{"formula": "AlPSSe₃", "sg": "P1", "xc": "r2SCAN+rVV10", "elastic constant (C44) [GPa]": 29.0, "elastic constant (C55) [GPa]": 30.7, "elastic constant (C66) [GPa]": 15.3, "elastic constant (C14) [GPa]": -1.5, "elastic constant (C15) [GPa]": 3.3, "elastic constant (C16) [GPa]": -1.1}
{"formula": "Tl3TeCl", "sg": "C2/m", "xc": "r2SCAN+rVV10 shifted to the HSE06 gap", "calculated onset above band gap [eV]": 0.13, "onset of direct absorption at 10 per μm [eV]": 2.06, "direct absorption at 589 nm [per μm]": 11, "efficiency of an ideal solar cell 0.5 μm thick by direct absorption [%]": 28.9}
{"formula": "Ba4Ru3O10", "sg": "Cmce", "xc": "B3LYP", "remark": "in its own antiferromagnetic order", "magnetic moment [μB per atom]": 0.00}
{"formula": "MoW₅ (0001)", "sg": "P-3m1", "xc": "r2SCAN+rVV10", "surface energy [J/m²]": 4.02}
{"formula": "Ca₃Mn₂O₁₂W₂", "sg": "P1", "xc": "r2SCAN+U", "gap slope with pressure [meV/GPa]": -30.0, "calculated gap slope with log volume [eV]": 4.18, "calculated least direct gap slope with log volume [eV]": 3.64, "log moment slope with log volume": 0.23, "hydrostatic bulk modulus [GPa]": 139}
{"formula": "LT-zirconium molybdate", "xc": "r²SCAN", "remark": "signs depend on the cell's orientation", "ions' part of the Pockels coefficient (r23) [pm/V]": 3.22, "ions' part of the Pockels coefficient (r33) [pm/V]": 1.01, "ions' part of the Pockels coefficient (r42) [pm/V]": 1.49, "ions' part of the Pockels coefficient (r13) [pm/V]": 0.61, "ions' part of the Pockels coefficient (r51) [pm/V]": -0.01}
{"formula": "AsLa₂NbO₈", "sg": "I-4m2", "case": "(100)-plane biaxial strain: -1%", "xc": "G0W0+BSE", "remark": "doubtful", "binding energy of the lowest direct exciton [eV]": 1.037, "energy of the lowest bright exciton [eV]": 6.258, "refractive index at 589 nm with excitons": 1.898}
{"formula": "H₂SnSr₃", "sg": "Cmcm", "xc": "r2SCAN+rVV10", "energy above hull [meV/atom]": 3, "cohesive energy [eV/atom]": 3.05, "density [g/cm³]": 3.98, "formation energy with spin-orbit coupling [eV/atom]": -0.726}
{"formula": "C₁₆H₂₀Cu₂MgN₂O₂₂", "sg": "P-1", "xc": "r2SCAN+rVV10", "quadrupole coupling size (Cu) [MHz]": 60.7, "highest NQR line (Cu) [MHz]": 31.0, "field gradient Vzz (Mg) [×10²¹ V/m²]": 0.58, "field gradient's asymmetry (Mg)": 0.60, "quadrupole coupling size (Mg) [MHz]": 2.78, "highest NQR line (Mg) [MHz]": 0.786}
{"formula": "Ir₂MgSn₂", "sg": "P4/nmm", "xc": "r²SCAN", "remark": "doubtful", "density of states within about 0.2 eV of the Fermi level [states/eV per atom]": 0.293}
{"formula": "R-Nb2O5", "sg": "C2/m", "measured": "volume 14.64 Å³/atom (diffraction)", "xc": "LDA", "volume [Å³ per atom]": 14.0}
{"formula": "H₆K₂Ni", "sg": "Fm-3m", "xc": "r2SCAN+SOC", "valence spin splitting [meV]": 0.00, "valence spin splitting coefficient α [eV Å]": 0.00, "conduction spin splitting [meV]": 0.00, "conduction spin splitting coefficient α [eV Å]": 0.00}
{"formula": "Ni₇O₂₁Sr₉", "sg": "R-3c", "xc": "r2SCAN+U", "bulk modulus [GPa]": 117}
{"formula": "AgAl₈Ca₃", "sg": "R3m", "xc": "r²SCAN", "colour CIELAB (L*)": 83, "colour CIELAB (a*)": 1, "colour CIELAB (b*)": -1, "colour CIELAB (C*)": 1}
{"formula": "platinum(IV) sulfate (Pt(SO₄)₂)", "sg": "C2/m", "case": "temperature: 300 K", "xc": "r2SCAN+rVV10", "median free path (heat carriers) [nm]": 19, "median speed (heat carriers) [km/s]": 2.6, "median lifetime (heat carriers) [ps]": 6.4}
{"formula": "La₄SSe₅", "sg": "Pm", "xc": "HSE", "calculated smallest direct gap [eV]": 1.543}